Task: estimate the DFT-HSE06 result for MgB2SeS3 (space group Cm) (+1.5% biaxial strain in the (100) plane).
Answer: lowest optical phonon at the zone centre (negative if imaginary) 97.66 cm⁻¹

Task: estimate the DFT-r2SCAN result for the Pt-In-Ga compound Pt3In2Ga2 (space group C2/m).
Answer: resistivity times mean free path along worst axis 23.4 ×10⁻¹⁶ Ω m²

Q: What does r2SCAN+rVV10 with HSE06 band edges give for a K3Sb (0001) (P63/mmc)/Si (110) (Fd-3m) junction, fit 3?
A: The valence offset (film less substrate) is -0.0592 eV and the conduction offset (film less substrate) is -0.306 eV.

Q: What does derived from AMSET without the carriers' screening of phonons (r2SCAN's bands fitted to HSE06's, with spin-orbit coupling), and from the phonons' Boltzmann equation (r2SCAN) give for stannite-type Cu2CdSiTe4?
A: The peak figure of merit with holes at 600 K for the lattice scaled from 300 K is 0.476.

Task: estimate the r2SCAN+rVV10 result for CH6N6O5 (space group P-1).
Answer: shear modulus 12.1 GPa, Young's modulus 31.7 GPa, Poisson ratio 0.31, density 1.99 g/cm³, hydrostatic bulk modulus 27.4 GPa and universal anisotropy index 2.6

Q: What does r2SCAN+rVV10 give for C17H14N2O (space group P-1)?
A: The distance to the next valence band is 0.00 eV.

Task: estimate the DFT (LDA) result for Na2Fe2OSe2 (space group I4/mmm).
Answer: net magnetic moment 1.1 μB/atom

Task: estimate the DFT-r2SCAN result for a Ta substitutional on Nb in Nb-Ru compound Nb3Ru (space group Pm-3n) (1 in 24).
Answer: density of states within about 0.4 eV of the Fermi level 0.694 states/eV per atom

Task: estimate the PET-OMAD-S (machine-learned potential) result for titanium indium tin carbide (Ti4InSnC2) (space group P-6m2).
Answer: lowest optical phonon at the zone centre (negative if imaginary) 65.60 cm⁻¹

Q: What does DFT-r2SCAN give for strontium gold silicide (SrAu4Si2) (space group Cmmm)?
A: The mean Bader charge (Sr) is 1.44 e, the mean Bader charge (Au) is -0.60 e and the mean Bader charge (Si) is 0.47 e.

Q: What does the study of doping limits (r2SCAN+rVV10, against HSE06's band edges) give for K2PtCl6-type Rb2ZrCl6?
A: The n-type doping limit below the conduction-band bottom is -0.459 eV.

Task: estimate the r2SCAN+U result for cesium potassium uranium oxide (Cs2KU2O7) (space group Cmcm).
Answer: energy above hull 28 meV/atom and density 6.61 g/cm³

Q: What does r2SCAN+rVV10 give for amorphous Ge–As–Se (44 at.% Ge, 21 at.% As and 35 at.% Se) (remark: a learned potential made the glass)?
A: The density is 4.81 g/cm³.

Measurements on LiNO3 (R-3c) find a formation enthalpy of -482.9 kJ/mol (298.15 K, National Bureau of Standards evaluation of thermochemical measurements).
Task: estimate the RPBE result for LiNO3 (space group R-3c).
Answer: formation energy -0.8 eV/atom

Q: What does DFT-r2SCAN give for the La-Mn-Sn compound LaMn4Sn6 (space group I-42m)?
A: The states at the Fermi level per eV per atom of its element (La 5d) is 0.86, the states at the Fermi level per eV per atom of its element (La 4f) is 0.17, the states at the Fermi level per eV per atom of its element (Mn 3d) is 0.82, the states at the Fermi level per eV per atom of its element (Sn 5s) is 0.051 and the states at the Fermi level per eV per atom of its element (Sn 5p) is 0.38.

Task: estimate the DFT-r2SCAN result for the La-Rh-Bi compound LaRh2Bi2 (space group P21/m).
Answer: states at the Fermi level 0.64 per eV per atom

Q: What does r2SCAN+U give for chromium tin oxide (CrSnO4) (space group I-4m2)?
A: The colour CIELAB (L*) is 44, the colour CIELAB (a*) is -12, the colour CIELAB (b*) is -6 and the colour CIELAB (C*) is 13.

Task: estimate the DFT-r2SCAN result for the V-Mo-In compound V2MoIn (space group P4/mmm).
Answer: plasma frequency 1.88 eV, rms Fermi velocity 2.55 ×10⁵ m/s, resistivity times mean free path 41.1 ×10⁻¹⁶ Ω m², lowest plasma frequency 1.32 eV, highest plasma frequency 2.10 eV and resistivity times mean free path along best axis 33.5 ×10⁻¹⁶ Ω m²

Q: What does r2SCAN+rVV10 give for amorphous Ge–Sb–Se (7 at.% Ge, 12 at.% Sb and 81 at.% Se) (remark: a learned potential made the glass)?
A: The density is 4.51 g/cm³.

Task: estimate the r2SCAN+U result for RaLaNiRuO6 (space group I-4).
Answer: quadrupole coupling size (Ru) 11.7 MHz and highest NQR line (Ru) 3.50 MHz

Experiment gives FeTe (P4/nmm) an ordered moment of 2 μB (for Fe, approximate value, slight excess Fe, neutron diffraction).
Q: What does PBE0 give for tetragonal FeTe?
A: The spin moment of Fe is 3.43 μB.

Task: estimate the r2SCAN with HSE06 band edges result for C on N's site in Mg2InSbN4 (space group Pmn21) (site 2a at 0 0.35 0.1).
Answer: zero phonon line (hole capture at charge -1) 1.83 eV, relaxation energy (hole capture at charge -1) 0.48 eV, mean phonon energy (hole capture at charge -1) 51 meV, lower bound on the Huang Rhys factor (hole capture at charge -1) 9.3, classical barrier to nonradiative capture (hole capture at charge -1) 0.96 eV and emission peak if radiative (hole capture at charge -1) 1.35 eV

Q: What does r2SCAN+rVV10 with HSE06 band edges give for a MgB7 (011) (Imma)/GaSb (110) (F-43m) junction?
A: The valence offset (film less substrate) is -0.729 eV and the conduction offset (film less substrate) is 0.809 eV.

Task: estimate the DFT-HSE06 result for a N substitutional on O in titanium tin oxide (Ti2SnO6) (space group P-31m).
Answer: transition level above valence band (+3/+2) 1.20 eV and transition level below conduction band (+3/+2) 2.27 eV